[experimental] FePt3 (AuCu3 I type (L1_2), Pm-3m, Z = 1): unit cell volume = 57.42 Å³, or 14.36 Å³ per atom
[experimental] CaNiH3 (Pm-3m, 5 atoms per cell, powder): unit cell volume = 44.81 Å³, or 8.96 Å³ per atom
[experimental] NiSnCu2 (Fm-3m, Z = 4): unit cell volume = 212.3 Å³, or 13.27 Å³ per atom
[experimental] Bi2Te4Cl7 (P212121, 104 atoms per cell, diffraction): unit cell volume = 3276 Å³, or 31.50 Å³ per atom
[experimental] AgSbF6 (KSbF6 type, cubic, Ia-3, Z = 8, X-ray diffraction): unit cell volume = 955.7 Å³, or 14.93 Å³ per atom
[experimental] WP (Pnma, 8 atoms per cell, single crystal, 120 K, single-crystal XRD): unit cell volume = 115.9 Å³, or 14.49 Å³ per atom
[experimental] PuIr2 (Fd-3m, 24 atoms per cell, diffraction): unit cell volume = 423.9 Å³, or 17.66 Å³ per atom
[experimental] Ce6Mg23Sb (Fm-3m, 120 atoms per cell, 298 K, diffraction): unit cell volume = 3130 Å³, or 26.08 Å³ per atom
[experimental] K2ZnBr4 (P21, Z = 2, 144 K, diffraction): unit cell volume = 456.8 Å³, or 32.63 Å³ per atom
[experimental] MnS (zincblende, F-43m, Z = 4, red form): unit cell volume = 176.6 Å³, or 22.07 Å³ per atom
[experimental] BaV13O18 (R-3, hexagonal axes, 96 atoms per cell, diffraction): unit cell volume = 968.6 Å³, or 10.09 Å³ per atom
[experimental] YCo2 (Fd-3m, Z = 8): unit cell volume = 378.1 Å³, or 15.75 Å³ per atom
[experimental] SiV3 (A15, Pm-3n, 8 atoms per cell, with 0.4% Fe, Mn): unit cell volume = 105.4 Å³, or 13.17 Å³ per atom
[experimental] PbSeO4 (P21/c, 24 atoms per cell, diffraction): unit cell volume = 358.8 Å³, or 14.95 Å³ per atom
[experimental] SmCo9Si2 (I41/amd, 48 atoms per cell, diffraction): unit cell volume = 599.5 Å³, or 12.49 Å³ per atom
[experimental] RbSbBrF3 (P-1, 12 atoms per cell, diffraction): unit cell volume = 267.5 Å³, or 22.29 Å³ per atom
[experimental] K2RbGdV2O8 (P-3m1, Z = 1, diffraction): unit cell volume = 238.4 Å³, or 17.03 Å³ per atom
[experimental] C13H8Br2O (Ccc2, Z = 4, 293 K, diffraction): unit cell volume = 1197 Å³, or 12.47 Å³ per atom
[experimental] LiNbO3 (rhombohedral ferroelectric, R3c, hexagonal axes, 30 atoms per cell, hexagonal setting, powder X-ray diffraction): unit cell volume = 318.9 Å³, or 10.63 Å³ per atom
[experimental] NH13ZnC4P2O6 (P-1, Z = 2, 130 K, diffraction): unit cell volume = 502.7 Å³, or 9.31 Å³ per atom
[experimental] YbO (NaCl type, Fm-3m, 8 atoms per cell, 298 K): unit cell volume = 114.8 Å³, or 14.35 Å³ per atom
[experimental] PuS (Fm-3m, 8 atoms per cell, diffraction): unit cell volume = 169.1 Å³, or 21.14 Å³ per atom
[experimental] Sb2Te3 (tetradymite structure, R-3m, hexagonal axes, 15 atoms per cell): unit cell volume = 479 Å³, or 31.93 Å³ per atom
[experimental] Tl (hexagonal, P63/mmc, 2 atoms per cell): unit cell volume = 57.16 Å³, or 28.58 Å³ per atom